Laboratory data

By experiment, one obtains for UH16C5S2N2O11 (P-1, Z = 2, 150 K, diffraction) a conventional cell volume of 665.6 Å³.

By experiment, one obtains for H6C5N6 (P2/c, Z = 4, 153 K, diffraction) a conventional cell volume of 673.8 Å³.

By experiment, one obtains for Cu2ZnSnS4 (I-4, 16 atoms per cell, single crystal, off-stoichiometric, Cu/(Zn+Sn)=0.99, Zn/Sn=0.90) a conventional cell volume of 320.1 Å³.

By experiment, one obtains for Sr(GaIr)2 (Fddd, 40 atoms per cell, X-ray diffraction) a conventional cell volume of 813.3 Å³.

Measurements on CeFeSiH (P4/nmm, 8 atoms per cell) yield a conventional cell volume of 124.6 Å³.

Measurements on B (α-rhombohedral, R-3m, hexagonal axes, 36 atoms per cell) yield a conventional cell volume of 262.2 Å³.

By experiment, one obtains for FeSeBr7 (Pc, 18 atoms per cell, diffraction) a conventional cell volume of 612.7 Å³.

Measurements on Pt3Al (L1_2, Pm-3m, 4 atoms per cell) yield a conventional cell volume of 58.3 Å³.

Measurements on Rb3Ge4Au (Pmmn, Z = 2, diffraction) yield a conventional cell volume of 522.9 Å³.

By experiment, one obtains for NbSeI (F-43m, 48 atoms per cell, diffraction) a conventional cell volume of 1253 Å³.

By experiment, one obtains for CuRh2O4 (I41/amd, Z = 4, 295 K, diffraction) a conventional cell volume of 301.3 Å³.

By experiment, one obtains for Ba6Nb3HO14 (Pmn21, 48 atoms per cell, 298 K, diffraction) a conventional cell volume of 780.7 Å³.

By experiment, one obtains for UMo13P9 (P-6m2, Z = 1, diffraction) a conventional cell volume of 335.1 Å³.

By experiment, one obtains for ThAu2Ge2 (ThCr2Si2 type, I4/mmm, 10 atoms per cell, X-ray powder diffraction) a conventional cell volume of 193.4 Å³.

Measurements on Cs2FeAgCl6 (Fm-3m, Z = 4, 30 K, neutron powder diffraction) yield a conventional cell volume of 1066 Å³.

Measurements on Cs3CoBr5 (tetragonal, Cs3CoCl5 type, I4/mcm, 36 atoms per cell) yield a conventional cell volume of 1403 Å³.

By experiment, one obtains for Nd3Tl (Pm-3m, Z = 1, diffraction) a conventional cell volume of 120.1 Å³.

By experiment, one obtains for Gd3Ga5O12 (cubic garnet, Ia-3d, Z = 8, 300 K, powder XRD) a conventional cell volume of 1899 Å³.

By experiment, one obtains for Zr2V3Al (alloy, P63/mmc, Z = 2, 295 K, powder XRD) a conventional cell volume of 208.9 Å³.

By experiment, one obtains for GaAs (zincblende, F-43m, Z = 4, table headed low temperature) a conventional cell volume of 180.6 Å³.

By experiment, one obtains for CeB4H2ClO8 (Cc, 64 atoms per cell, 295 K, diffraction) a conventional cell volume of 689.8 Å³.

By experiment, one obtains for Li2ZnGe (cubic, F-43m, Z = 4, single crystal, 173 K, single-crystal X-ray diffraction) a conventional cell volume of 228.5 Å³.

Measurements on Cd2H3ClO3 (Pnma, 36 atoms per cell, diffraction) yield a conventional cell volume of 503.5 Å³.

Measurements on C (diamond, Fd-3m, 8 atoms per cell, experimental reference value) yield a conventional cell volume of 45.5 Å³.

By experiment, one obtains for MoS2 (hexagonal, P63/mmc, Z = 2) a conventional cell volume of 106.1 Å³.

Measurements on RbTmO2 (α-NaFeO2 type, R-3m, hexagonal axes, Z = 3) yield a conventional cell volume of 198.8 Å³.

Measurements on LuIr2 (Fd-3m, Z = 8, diffraction) yield a conventional cell volume of 412.3 Å³.

Measurements on BaCo10As6 (Pnma, 68 atoms per cell, diffraction) yield a conventional cell volume of 1007 Å³.

Measurements on TaB2 (P6/mmm, 3 atoms per cell, diffraction) yield a conventional cell volume of 26.7 Å³.

By experiment, one obtains for CdAl2S4 (I-4, Z = 2, 295 K, synchrotron powder XRD) a conventional cell volume of 309.2 Å³.

By experiment, one obtains for K3HoV2O8 (P-3m1, Z = 1, single crystal, 293 K, single-crystal X-ray diffraction) a conventional cell volume of 224.4 Å³.

Measurements on BaGe2As2 (P42mc, 20 atoms per cell, diffraction) yield a conventional cell volume of 525.2 Å³.